{"compound": "cubic BaSnO3", "method": "DFT (PBEsol)", "min. optical phonon freq. at Γ (imag. as negative) [1/cm]": 121.3, "αV/3 (300 K) [10⁻⁶/K]": 10.23, "Grüneisen γ(300 K)": 1.874, "Cp at room temperature [J/(mol K)]": 106.35, "entropy at 298.15 K [J/(mol K)]": 128.90, "observed": "linear thermal expansion coefficient 9.3 10⁻⁶/K (ceramic, 300 to 1773 K, 95% dense, dilatometry)"}
{"compound": "Ti13Sn8N7", "space_group": "R-3m", "method": "r2SCAN, harmonic", "edge wavenumber ratio ν_high/ν_low for the first gap in the r2SCAN lattice vibration spectrum (1 in the absence of a gap)": 1.48, "zero-point energy (ZPE) calculated with r2SCAN [meV/atom]": 49.3, "vibrational entropy S_vib at 298 K (r2SCAN) [J/(mol K)]": 708}
{"compound": "TiRuAl2", "space_group": "F-43m", "method": "DFT (PBEsol)", "min. optical phonon freq. at Γ (imag. as negative) [1/cm]": 189.1, "αV/3 (300 K) [10⁻⁶/K]": 9.466, "Grüneisen γ(300 K)": 1.913, "Cp at room temperature [J/(mol K)]": 88.72, "entropy at 298.15 K [J/(mol K)]": 96.80}
{"compound": "Hf6CoP2", "space_group": "P-62m", "method": "r2SCAN meta-GGA", "distance to the convex hull [meV/atom]": 49, "cohesive energy per atom [eV atom⁻¹]": 6.31, "DOS at EF [per eV per atom]": 0.57, "Sommerfeld parameter γ from the bare DOS at EF [mJ/(mol K²)]": 12.15, "calculated density [g cm⁻³]": 12.34, "formation energy per atom including spin-orbit coupling [eV atom⁻¹]": -0.795}
{"compound": "Co6BGe2", "space_group": "P-62m", "method": "PBEsol+DMFT", "electronic heat capacity coefficient [mJ/(mol K²)]": 69.201}
{"compound": "SrMg4Au2", "space_group": "P42/mnm", "method": "r2SCAN meta-GGA", "distance to the convex hull [meV/atom]": 0.0, "cohesive energy per atom [eV atom⁻¹]": 2.75, "DOS at EF [per eV per atom]": 0.39, "Sommerfeld parameter γ from the bare DOS at EF [mJ/(mol K²)]": 6.44, "calculated density [g cm⁻³]": 6.01, "formation energy per atom including spin-orbit coupling [eV atom⁻¹]": -0.550}
{"compound": "telluronevskite (Bi3TeSe2)", "space_group": "P-3m1", "method": "r2SCAN+rVV10", "distance to the convex hull [meV/atom]": 9, "cohesive energy per atom [eV atom⁻¹]": 2.91, "DOS at EF [per eV per atom]": 0.05, "Sommerfeld parameter γ from the bare DOS at EF [mJ/(mol K²)]": 0.66, "calculated density [g cm⁻³]": 7.97, "formation energy per atom including spin-orbit coupling [eV atom⁻¹]": -0.247}
{"compound": "Sr6Al2Sn", "space_group": "Immm", "method": "r2SCAN meta-GGA", "distance to the convex hull [meV/atom]": 82, "cohesive energy per atom [eV atom⁻¹]": 2.64, "DOS at EF [per eV per atom]": 0.50, "Sommerfeld parameter γ from the bare DOS at EF [mJ/(mol K²)]": 10.71, "calculated density [g cm⁻³]": 3.28, "formation energy per atom including spin-orbit coupling [eV atom⁻¹]": -0.286}
{"compound": "Ba2CuO4", "space_group": "I4/mmm", "method": "r2SCAN meta-GGA", "phonon entropy at 50 K [J/(mol K)]": 14.0, "phonon entropy at 100 K [J/(mol K)]": 50.4, "phonon entropy at 200 K [J/(mol K)]": 123.9, "phonon entropy at 298 K [J/(mol K)]": 181.3, "phonon entropy at 600 K [J/(mol K)]": 294.0, "phonon entropy at 1000 K [J/(mol K)]": 381.5}
{"compound": "Sr2Pt4In3", "space_group": "Cmce", "method": "r2SCAN meta-GGA", "distance to the convex hull [meV/atom]": 30, "cohesive energy per atom [eV atom⁻¹]": 4.53, "DOS at EF [per eV per atom]": 0.38, "Sommerfeld parameter γ from the bare DOS at EF [mJ/(mol K²)]": 8.10, "calculated density [g cm⁻³]": 11.11, "formation energy per atom including spin-orbit coupling [eV atom⁻¹]": -0.767}
{"compound": "Ca2MgIn", "space_group": "P4/mmm", "method": "r2SCAN meta-GGA", "distance to the convex hull [meV/atom]": 14, "cohesive energy per atom [eV atom⁻¹]": 2.43, "DOS at EF [per eV per atom]": 0.46, "Sommerfeld parameter γ from the bare DOS at EF [mJ/(mol K²)]": 4.32, "calculated density [g cm⁻³]": 3.13}
{"compound": "VSeS", "space_group": "R-3m", "method": "r2SCAN+rVV10", "distance to the convex hull [meV/atom]": 43, "cohesive energy per atom [eV atom⁻¹]": 4.51, "DOS at EF [per eV per atom]": 0.32, "Sommerfeld parameter γ from the bare DOS at EF [mJ/(mol K²)]": 2.28, "calculated density [g cm⁻³]": 4.65}
{"compound": "Cu6Sn4Si6P12S", "space_group": "I-43m", "method": "r2SCAN, harmonic, at constant volume", "lattice specific heat at 298 K in the harmonic approximation (r2SCAN) [J/(mol K)]": 626}
{"compound": "La6Fe2Cu", "space_group": "Immm", "method": "r2SCAN meta-GGA", "distance to the convex hull [meV/atom]": 122, "cohesive energy per atom [eV atom⁻¹]": 4.01, "DOS at EF [per eV per atom]": 0.86, "Sommerfeld parameter γ from the bare DOS at EF [mJ/(mol K²)]": 18.18, "calculated density [g cm⁻³]": 6.50}
{"compound": "Ba2Ru3O10", "space_group": "C2/m", "method": "r2SCAN meta-GGA", "distance to the convex hull [meV/atom]": 24, "cohesive energy per atom [eV atom⁻¹]": 5.13, "DOS at EF [per eV per atom]": 0.32, "Sommerfeld parameter γ from the bare DOS at EF [mJ/(mol K²)]": 11.4, "calculated density [g cm⁻³]": 6.29}
{"compound": "ordered ScGa0.5Al0.5", "space_group": "P4/mmm", "method": "r2SCAN meta-GGA", "distance to the convex hull [meV/atom]": 55, "cohesive energy per atom [eV atom⁻¹]": 4.17, "DOS at EF [per eV per atom]": 0.39, "Sommerfeld parameter γ from the bare DOS at EF [mJ/(mol K²)]": 1.86, "calculated density [g cm⁻³]": 4.10}
{"compound": "Rb2PaI8", "space_group": "C2/m", "method": "r2SCAN+rVV10", "distance to the convex hull [meV/atom]": 84, "cohesive energy per atom [eV atom⁻¹]": 2.95, "DOS at EF [per eV per atom]": 0.31, "Sommerfeld parameter γ from the bare DOS at EF [mJ/(mol K²)]": 8.0, "calculated density [g cm⁻³]": 4.13, "formation energy per atom including spin-orbit coupling [eV atom⁻¹]": -1.124}
{"compound": "La3AlVSe7", "space_group": "P63", "method": "r2SCAN+rVV10", "Cv(50 K) [J/(mol K)]": 108, "Cv(100 K) [J/(mol K)]": 206, "Cv(200 K) [J/(mol K)]": 268, "Cv(298 K) [J/(mol K)]": 283, "Cv(600 K) [J/(mol K)]": 295, "Cv(1000 K) [J/(mol K)]": 298}
{"compound": "TaV2Pd8", "space_group": "C2/m", "method": "r2SCAN meta-GGA", "distance to the convex hull [meV/atom]": 37, "cohesive energy per atom [eV atom⁻¹]": 4.89, "DOS at EF [per eV per atom]": 0.74, "Sommerfeld parameter γ from the bare DOS at EF [mJ/(mol K²)]": 19.2, "calculated density [g cm⁻³]": 11.51, "formation energy per atom including spin-orbit coupling [eV atom⁻¹]": -0.330}
{"compound": "non-crystalline Ge20Sb12Se68 (at.%)", "method": "r2SCAN+rVV10", "remark": "a learned potential made the glass", "S_vib at room temperature [k_B per atom]": 5.00, "phonon zero-point energy [meV/atom]": 26.6}
{"compound": "BaMn2NP", "space_group": "Cmcm", "system": "external pressure of 5 GPa", "method": "PBEsol+DMFT", "remark": "not the ground state", "electronic heat capacity coefficient [mJ/(mol K²)]": 68.75}
{"compound": "Ta2Co", "space_group": "I4/mcm", "method": "PBEsol+DMFT", "electronic heat capacity coefficient [mJ/(mol K²)]": 5.880}
{"compound": "a-Fe90Nb5Ta5 (at.%)", "method": "r2SCAN meta-GGA", "remark": "a learned potential made the glass; some cells are partly ordered", "S_vib at room temperature [k_B per atom]": 3.60, "phonon zero-point energy [meV/atom]": 36.4}
{"compound": "DyMo6Se8", "space_group": "R-3", "method": "r2SCAN meta-GGA", "distance to the convex hull [meV/atom]": 14, "DOS at EF [per eV per atom]": 0.51, "Sommerfeld parameter γ from the bare DOS at EF [mJ/(mol K²)]": 17.8, "calculated density [g cm⁻³]": 7.38}
{"compound": "Ba4BiSbN", "space_group": "I4mm", "method": "r2SCAN+rVV10", "distance to the convex hull [meV/atom]": 89, "cohesive energy per atom [eV atom⁻¹]": 3.78, "DOS at EF [per eV per atom]": 0.45, "Sommerfeld parameter γ from the bare DOS at EF [mJ/(mol K²)]": 7.42, "calculated density [g cm⁻³]": 5.76, "formation energy per atom including spin-orbit coupling [eV atom⁻¹]": -1.067}
{"compound": "ZrNiAuAl", "space_group": "P-3m1", "method": "PBEsol+DMFT", "electronic heat capacity coefficient [mJ/(mol K²)]": 5.736}
{"compound": "ZrNbGaC", "space_group": "P-6m2", "method": "r2SCAN meta-GGA", "distance to the convex hull [meV/atom]": 34, "cohesive energy per atom [eV atom⁻¹]": 6.36, "DOS at EF [per eV per atom]": 0.33, "Sommerfeld parameter γ from the bare DOS at EF [mJ/(mol K²)]": 3.08, "calculated density [g cm⁻³]": 7.09}
{"compound": "hexagonal MoP", "system": "sheared by +4.5% between the [0001] and [11-20] axes", "method": "PBEsol+DMFT", "electronic heat capacity coefficient [mJ/(mol K²)]": 1.998, "observed": "MoP (P-6m2): Sommerfeld coefficient 2.38 mJ/(mol K²) (from the heat capacity, on a single crystal)"}
{"compound": "Co3Pt2Cu", "space_group": "C2/m", "system": "(001) in-plane biaxial strain of -2.25%", "method": "PBEsol+DMFT", "electronic heat capacity coefficient [mJ/(mol K²)]": 101.04}
{"compound": "TaFe2In", "space_group": "Fm-3m", "method": "PBEsol+DMFT", "electronic heat capacity coefficient [mJ/(mol K²)]": 2.728}
{"compound": "Mg2Rh5InB2", "space_group": "P4/mbm", "method": "r2SCAN meta-GGA", "distance to the convex hull [meV/atom]": 0.0, "cohesive energy per atom [eV atom⁻¹]": 5.16, "DOS at EF [per eV per atom]": 0.27, "Sommerfeld parameter γ from the bare DOS at EF [mJ/(mol K²)]": 6.4, "calculated density [g cm⁻³]": 8.62}
{"compound": "ScPdGa3", "space_group": "Pm-3m", "method": "r2SCAN meta-GGA", "distance to the convex hull [meV/atom]": 27, "cohesive energy per atom [eV atom⁻¹]": 3.96, "DOS at EF [per eV per atom]": 0.41, "Sommerfeld parameter γ from the bare DOS at EF [mJ/(mol K²)]": 4.80, "calculated density [g cm⁻³]": 7.23}